First-principles data

When NaScGe2O6 in C2/c (at 300 K) is calculated with DFT-r2SCAN, the third-order force as a percentage of the second-order force for classical thermal displacements is 16, the four-phonon percentage of the total scattering rate of heat-carrying phonons is 23 and the percentage contribution of tunneling to thermal conductivity is 21. We ran DFT-r2SCAN on Ti<sub>2</sub>GaBiS<sub>6</sub> in No. 11 and found that its volume dependence of the magnetic moment, ∂ln m/∂ln V is 0.23. We ran r2SCAN+rVV10 on the 121Sb Mössbauer spectrum of TiCs<sub>2</sub>Sb<sub>2</sub> in No. 72 and found that its Sb Mössbauer shift δ (w.r.t. InSb) is 0.63 mm/s, its antimony nuclear quadrupole coupling e²Qq is -6.23 mm/s, its V<sub>zz</sub> at the Sb nucleus is 14.2 ×10²¹ V/m² and its EFG asymmetry parameter η at the Sb site is 0.31. We ran r2SCAN+U on TaFeO<sub>4</sub> in No. 33 and found that its energy above hull (E<sub>hull</sub>) is 16 meV per atom, its density is 7.60 g/cm3 and its formation enthalpy with spin-orbit coupling is -2.573 eV/atom. We ran r2SCAN+rVV10 on BAsO<sub>4</sub> (100) [I-4] with a FePt (100) [P4/mmm] overlayer and found that its minimum interfacial distance is 1.87 Å and its interface dipole is -2.63 eV. When ZnCaRbF<sub>6</sub> in No. 74 is calculated with r2SCAN shifted to the HSE06 gap, the static index of refraction (electronic only) is 1.79, the ε<sub>inf</sub> is 3.21, the index of refraction at 589 nm is 2.20, the long-wavelength refractive-index anisotropy is 0.562, the birefringence (λ = 589 nm) is 1.089 and the photon energy at which the direct absorption coefficient reaches 1 μm⁻¹ is 1.90 eV. We ran r2SCAN+rVV10 with HSE06 band edges on a nickel dopant on a vanadium site (Ni<sub>V</sub>) in V<sub>2</sub>O<sub>5</sub> in No. 12 (remark: further charges may be stable) and found that its zero-phonon line for hole capture in charge state +1 is 2.01 eV, its Franck–Condon relaxation energy on hole trapping by the +1 charge state is 1.31 eV, its average vibrational quantum for hole capture by a center of charge +1 is 53 meV and its classical barrier ΔE<sub>b</sub> for non-radiative hole capture in the +1 charge state is 0.09 eV. We ran B3LYP on anti-CdCl2-type Y<sub>2</sub>C and found that its cell volume per atom is 23 Å^3/atom. In the lab, it shows a volume of 22.71 Å³/atom (diffraction). When an indium-on-rubidium antisite defect (InRb) in In<sub>5</sub>RbS<sub>8</sub> in No. 12 is calculated with DFT-HSE06 (remark: further charges may be stable), the (2+/0) thermodynamic transition level above the valence band edge is 1.44 eV and the (2+/0) thermodynamic transition level below the conduction band edge is 0.89 eV. We ran DFT-r2SCAN on SnPb<sub>3</sub>MgS<sub>5</sub> in No. 160 (-1.2% uniaxial strain along [0001]) and found that its lowest q = 0 optical phonon frequency ν<sub>opt</sub> (minus sign if imaginary) is 31.19 1/cm. We ran DFT-HSE06 on SnNbTiHf in No. 99 and found that its formation enthalpy is -0.3 eV/atom. We ran DFT-r2SCAN on ZnPt<sub>2</sub>Ba<sub>2</sub> in No. 43 and found that its formation enthalpy is -0.8 eV/atom. When In<sub>2</sub>Sr<sub>3</sub>As<sub>4</sub> in No. 58 (at 600 K) is calculated with r2SCAN+rVV10, the third-order force as a percentage of the second-order force for classical thermal displacements is 28, the four-phonon percentage of the total scattering rate of heat-carrying phonons is 15 and the percentage contribution of tunneling to thermal conductivity is 17. We ran DFT-r2SCAN on AlGa<sub>2</sub>V<sub>8</sub> in No. 12 and found that its shortest V–V bond length is 2.52 Å, its closest V–Ga contact distance is 2.58 Å and its closest V–Al contact distance is 2.60 Å. We ran DFT-r2SCAN on Ga<sub>8</sub>Zn<sub>3</sub>La<sub>3</sub> in No. 12 and found that its mean atoms-in-molecules (AIM) charge on La is 1.38 e, its mean atoms-in-molecules (AIM) charge on Zn is -0.25 e and its mean atoms-in-molecules (AIM) charge on Ga is -0.43 e. We ran r2SCAN+rVV10 on Sr2ZnSbP in P21/m (at 300 K) and found that its phonon thermal conductivity (κ<sub>ph</sub>) is 2.2 W/(m·K), its isotopically pure lattice thermal conductivity is 2.2 W/(m·K), its phonon thermal conductivity for a grain size of 100 nm is 1.6 W/(m·K), its phonon thermal diffusivity D<sub>ph</sub> is 1.7 mm²/s, its isochoric heat capacity per unit volume is 1.33 MJ/(m³ K) and its heat-capacity-weighted anharmonic phonon linewidth as a percentage of frequency is 1.5. We ran DFT-r2SCAN on AlNa<sub>2</sub>RbH<sub>6</sub> in No. 146 and found that its m* of holes parallel to the (001) plane is 3.2 mₑ and its c-axis hole effective mass is 1.9 mₑ. When HfNiBi<sub>2</sub>O<sub>6</sub> in No. 14 is calculated with r2SCAN+U, the elastic stiffness C11 is 246 GPa, the elastic stiffness C12 is 116 GPa, the elastic stiffness C13 is 118 GPa, the elastic stiffness C22 is 236 GPa, the elastic stiffness C23 is 122 GPa and the elastic stiffness C33 is 240 GPa. We ran SevenNet-0 (machine-learned potential) on chalcopyrite InCuSe<sub>2</sub> and found that its formation enthalpy is -0.4 eV/atom. In the lab, it shows a formation enthalpy of -200 kJ/mol, or -0.52 eV/atom. When electrons in CuIrSiS4 in Imma is calculated with HSE06+SOC, the maximum PF/τ at 300 K with a Seebeck coefficient of at least 100 μV/K in magnitude is 2.8 ×10¹⁰ W/(m K² s) and the maximum PF/τ at 600 K with a Seebeck coefficient of at least 100 μV/K in magnitude is 10 ×10¹⁰ W/(m K² s). We ran the study of a defect (r2SCAN+rVV10, against HSE06's band edges) on hydrogen in an interstitial position (H<sub>i</sub>) in SnCdI<sub>4</sub> in No. 164 and found that its defect formation energy at mid-gap under the most favorable growth conditions is 1.73 eV. When the (001) surface of RuAsTe in No. 14 (Te termination above As) is calculated with DFT-r2SCAN, the γ<sub>surf</sub> is 1.1 J/m2. When the (010) surface of SnCrO<sub>4</sub> in No. 14 (O termination above O and CrSn) is calculated with DFT-r2SCAN, the WF is 6.3 eV. We ran DFT-r2SCAN on monoclinic YbO<sub>2</sub>H and found that its energy above hull (E<sub>hull</sub>) is 0.0 meV per atom, its crystal binding energy relative to isolated atoms is 5.10 eV/atom, its density is 8.17 g/cm3 and its formation enthalpy with spin-orbit coupling is -2.622 eV/atom. When C<sub>8</sub>H<sub>6</sub>Te<sub>2</sub> in No. 14 is calculated with HSE06+D3(BJ) (remark: doubtful), the m<sub>e</sub>* is 1.74 mₑ. When Mg1 Rb1 Sc1 Se3 in P21/m, no. 11 is calculated with r2SCAN+rVV10, the ⟨V<sub>Bader</sub>⟩(Rb) is 28.5 Å^3, the ⟨V<sub>Bader</sub>⟩(Mg) is 6.1 Å^3, the ⟨V<sub>Bader</sub>⟩(Sc) is 11.2 Å^3 and the ⟨V<sub>Bader</sub>⟩(Se) is 39.8 Å^3. When Ta<sub>2</sub>CaO<sub>6</sub> in No. 123 is calculated with DFT-PBEsol, the direction-averaged optical dielectric constant is 5.230, the zero-frequency electronic refractive index (directional average) is 2.287 and the double refraction (n<sub>e</sub> − n<sub>o</sub>) is -0.003. We ran SCAN on CdPb<sub>2</sub>SeO<sub>6</sub> in No. 225 (remark: doubtful) and found that its harmonic mean of the directional hole effective masses is 1.721 mₑ. When La3ZnIn2 in P4/mmm (+2.25% biaxial strain in the (001) plane) is calculated with DFT-PBEsol, the lowest q = 0 optical phonon frequency ν<sub>opt</sub> (minus sign if imaginary) is 60.47 1/cm. When Pd<sub>3</sub>NiLa<sub>2</sub>As<sub>4</sub> in No. 115 is calculated with DFT-r2SCAN, the closest Pd–As contact distance is 2.50 Å, the closest Ni–As contact distance is 2.52 Å and the closest La–Ni contact distance is 3.27 Å. When Ta<sub>2</sub>Na<sub>2</sub>SeS<sub>3</sub> in No. 156 is calculated with DFT-HSE06, the calculated smallest direct gap is 1.60 eV, the calculated electronic band gap E<sub>g</sub> with SOC included is 0.96 eV and the calculated minimum direct band gap with spin-orbit coupling is 1.40 eV. We ran r2SCAN+rVV10 on Fr1 I6 K5 in C2/m, no. 12 and found that its density of states effective mass for electrons is 0.34 mₑ, its effective DOS N<sub>c</sub> (T = 300 K) is 4.9e+18 cm⁻³, its energy separation to the next conduction band is 1.34 eV, its valence-band hole effective mass is 2.7 mₑ, its density of states effective mass of holes is 3.0 mₑ and its effective valence band density of states (300 K) is 1.3e+20 cm⁻³.